First-principles data

compound  symmetry  system  method  volume per atom [A^3/atom]  measured
PtNiTi$_6$  #200  -  HSE06 hybrid DFT  15  -
HfPo  Fm-3m  -  DFT (PBEsol)  26  HfPo (P63/mmc): volume 23.95 Å³/atom (diffraction)
Mg$_3$YP$_3$  #194  -  r2SCAN meta-GGA  22  -
YSeO$_3$F  #11  under uniaxial strain of +1.5% in the [100] direction  PET-MAD-S 1.6 (machine-learned potential)  17  -
GaZn$_5$Ir$_2$  #71  -  r2SCAN meta-GGA  16  -
C3S (Ca$_3$SiO$_5$)  #215  -  MACE-MPA-0+D3(BJ) (machine-learned potential)  14  Ca3SiO5 (Cm): volume 13.36 Å³/atom (diffraction)
Ta2WSeS5  Cm  -  r²SCAN+rVV10  19  -
RuCeS$_3$  #62  -  r2SCAN meta-GGA  19  -